## tetragonal HfSiS (P4/nmm, tetragonal)
PET-OMAD-S (machine-learned potential) results
entropy (298.15 K): 76.68 J/(mol K)

## beta-BaCu2S2, element: Cu
PET-MAD, harmonic (on a structure that the potential relaxed and DFT didn't) results
ω_upper/ω_lower of the lowest phonon gap (MLIP, 1 if none): 1
zero-point vibrational energy (ZPVE) from a machine-learning interatomic potential: 26.6 meV per atom
MLIP vibrational entropy S_vib at 298 K: 192.0 J/(mol K)
constant-volume heat capacity CV at 298 K (MLIP, harmonic approximation): 118.5 J/(mol K)
MLIP-predicted mean copper phonon frequency: 93 cm-1
rms displacement of Cu along one axis at 298 K from a machine-learned potential: 0.134 angstrom

## rhombohedral LiSr3SbO6 (R-3c, rhombohedral), element: Sb
a learned potential, harmonic, at constant volume, on a structure that the potential relaxed and DFT didn't results
constant-volume heat capacity CV at 298 K (MLIP, harmonic approximation): 223 J/(mol K)

## B1 sodium iodide (NaI)
PBEsol results
αV/3 (300 K): 41.79 ppm/K
macroscopic Grüneisen parameter at 300 K: 1.737
constant-pressure heat capacity at 300 K: 52.16 J/(mol K)
entropy (298.15 K): 97.70 J/(mol K)
measured: linear thermal expansion coefficient 45 10⁻⁶/K (300 K), Grüneisen parameter 1.9 (298.15 K, thermodynamic), heat capacity 54.4 J/(mol K) (1858 data), standard entropy 98.49 J/(mol K) (298 K)

## CsSrBi (P4/nmm), element: Cs
PET-MAD, harmonic (on a structure that the potential relaxed and DFT didn't) results
ω_upper/ω_lower of the lowest phonon gap (MLIP, 1 if none): 1
zero-point vibrational energy (ZPVE) from a machine-learning interatomic potential: 12.9 meV per atom
MLIP vibrational entropy S_vib at 298 K: 166.5 J/(mol K)
constant-volume heat capacity CV at 298 K (MLIP, harmonic approximation): 74.1 J/(mol K)
MLIP-predicted mean cesium phonon frequency: 45 cm-1
rms displacement of Cs along one axis at 298 K from a machine-learned potential: 0.187 angstrom

## zincblende gallium phosphide (GaP), under 8 GPa pressure
PBEsol results
αV/3 (300 K): 2.257 ppm/K
constant-pressure heat capacity at 300 K: 42.54 J/(mol K)
entropy (298.15 K): 50.64 J/(mol K)
measured: GaP (cubic, F-43m) at ambient pressure: linear thermal expansion coefficient 4.7 10⁻⁶/K (single crystal, 300 K), heat capacity 43.8 J/(mol K), standard entropy 51 J/(mol K)

## trigonal K2CaGe2Te2O12 (P-3, trigonal)
r2SCAN+rVV10, harmonic results
band-edge frequency ratio f_upper/f_lower of the first phononic bandgap calculated with r2SCAN (1 if no gap exists): 1.08
zero-point energy EZP from r2SCAN phonons: 72.1 meV per atom
lattice vibrational entropy (r2SCAN, T = 298 K): 340 J/(mol K)

## tetragonal Gd2NF3 (P-4m2, tetragonal)
harmonic phonons (r2SCAN, with PBEsol's Born charges) results
band-edge frequency ratio f_upper/f_lower of the first phononic bandgap calculated with r2SCAN (1 if no gap exists): 1
zero-point energy EZP from r2SCAN phonons: 48.7 meV per atom
lattice vibrational entropy (r2SCAN, T = 298 K): 152.4 J/(mol K)
lattice specific heat at 298 K in the harmonic approximation (r2SCAN): 128.4 J/(mol K)

## tetragonal MgPd (P4/mmm, tetragonal)
r2SCAN, harmonic, at constant volume results
lattice specific heat at 298 K in the harmonic approximation (r2SCAN): 46.2 J/(mol K)

## cubic Li2PdGa (F-43m, cubic)
PET-OMAD-S (machine-learned potential) results
lowest zone-centre optic mode frequency (negative when imaginary): 158.1 cm-1
αV/3 (300 K): 19.17 ppm/K
macroscopic Grüneisen parameter at 300 K: 1.560
constant-pressure heat capacity at 300 K: 90.16 J/(mol K)
entropy (298.15 K): 112.64 J/(mol K)

## cubic Y2HgS4 (Fd-3m, cubic), temperature: 300
PET-OMAD, anharmonic (SCPH), at 300 K, on a structure that the potential relaxed and DFT didn't results
volume at 300 K from SCPH with a machine-learned potential: 24.90 Å³ per atom
lattice vibrational entropy at T = 300 K (SCPH, ML force field): 236.6 J/(mol K)

## L12 Pt3Sn (Pm-3m)
PBEsol results
lowest zone-centre optic mode frequency (negative when imaginary): 90.90 cm-1
αV/3 (300 K): 11.60 ppm/K
macroscopic Grüneisen parameter at 300 K: 3.180
constant-pressure heat capacity at 300 K: 101.28 J/(mol K)
entropy (298.15 K): 174.12 J/(mol K)

## ThSi2-type yttrium disilicide (YSi2)
r2SCAN+rVV10, harmonic results
band-edge frequency ratio f_upper/f_lower of the first phononic bandgap calculated with r2SCAN (1 if no gap exists): 1
zero-point energy EZP from r2SCAN phonons: 40.8 meV per atom
lattice vibrational entropy (r2SCAN, T = 298 K): 84.9 J/(mol K)

## MgTiB4 (Pmmm)
LDA results
αV/3 (300 K): 6.011 ppm/K
macroscopic Grüneisen parameter at 300 K: 1.303
constant-pressure heat capacity at 300 K: 92.10 J/(mol K)
entropy (298.15 K): 60.90 J/(mol K)

## tetragonal beryllium arsenide (Be3As2) (I-42d, tetragonal)
r2SCAN, harmonic, at constant volume results
lattice specific heat at 298 K in the harmonic approximation (r2SCAN): 100.5 J/(mol K)

## monoclinic Ni2VS4 (C2/m, monoclinic), double counting: fixed, kelvin: 600
PBEsol+DMFT at 600 K with a fixed double counting results
DMFT magnetic-ion character of the band-edge states (lesser of the two edge values, 0 if there is no gap or a broad band defines it): 0.0 %
electronic heat capacity coefficient by DMFT: 21.0 mJ/(mol K²)

## B1 potassium chloride (KCl)
PBEsol results
αV/3 (300 K): 37.86 ppm/K
macroscopic Grüneisen parameter at 300 K: 1.602
constant-pressure heat capacity at 300 K: 51.20 J/(mol K)
entropy (298.15 K): 82.94 J/(mol K)
measured: linear thermal expansion coefficient 36.6 10⁻⁶/K (300 K), Grüneisen parameter 1.45 (283 K), heat capacity 51.5 J/(mol K) (298.15 K), standard entropy 82.6 J/(mol K) (298.15 K, evaluated compilation)

## RbKBr2 (Fm-3m)
PBEsol, harmonic results
PBEsol first phonon gap edge ratio (upper/lower, 1 if gapless): 1
ZPE (PBEsol): 13.9 meV per atom
vibrational entropy at 298 K (PBEsol): 207.6 J/(mol K)

## Cd2STe (P-4m2)
PBEsol results
lowest zone-centre optic mode frequency (negative when imaginary): 40.96 cm-1
macroscopic Grüneisen parameter at 300 K: 0.475
constant-pressure heat capacity at 300 K: 95.56 J/(mol K)
entropy (298.15 K): 169.48 J/(mol K)

## hexagonal Zr5Pb3P (P63/mcm, hexagonal)
PET-MAD, by thermodynamic integration results
melting point predicted by a universal machine-learning interatomic potential: 2016 K
heat of fusion by a universal potential: 340.2 kJ/mol
volume change on fusion calculated with a universal interatomic potential: 10.7 %

## tetragonal Cd4Ga3Al5S16 (I-4, tetragonal)
a learned potential, harmonic, on a structure that the potential relaxed and DFT didn't results
ω_upper/ω_lower of the lowest phonon gap (MLIP, 1 if none): 1.06
zero-point vibrational energy (ZPVE) from a machine-learning interatomic potential: 46.2 meV per atom
MLIP vibrational entropy S_vib at 298 K: 767 J/(mol K)

## zircon-type YAsO4 (I41/amd)
PBEsol results
lowest zone-centre optic mode frequency (negative when imaginary): 79.64 cm-1
αV/3 (300 K): 3.896 ppm/K
macroscopic Grüneisen parameter at 300 K: 0.660
constant-pressure heat capacity at 300 K: 111.66 J/(mol K)
entropy (298.15 K): 115.20 J/(mol K)
measured: heat capacity 120.75 J/(mol K) (single crystal, 298.15 K)

## 2H-silver gallium oxide (AgGaO2)
PBEsol results
lowest zone-centre optic mode frequency (negative when imaginary): 39.61 cm-1
αV/3 (300 K): 8.022 ppm/K
in-plane (⊥ c) coefficient of linear thermal expansion at 300 K: 10.22 ppm/K
αc at 300 K: 3.629 ppm/K
macroscopic Grüneisen parameter at 300 K: 1.310
constant-pressure heat capacity at 300 K: 80.64 J/(mol K)

## orthorhombic LiHg2Cd (Cmcm, orthorhombic)
PBEsol, quasi-harmonic to first order, at constant pressure results
heat capacity at constant pressure at 300 K by PBEsol: 104.0 J/(mol K)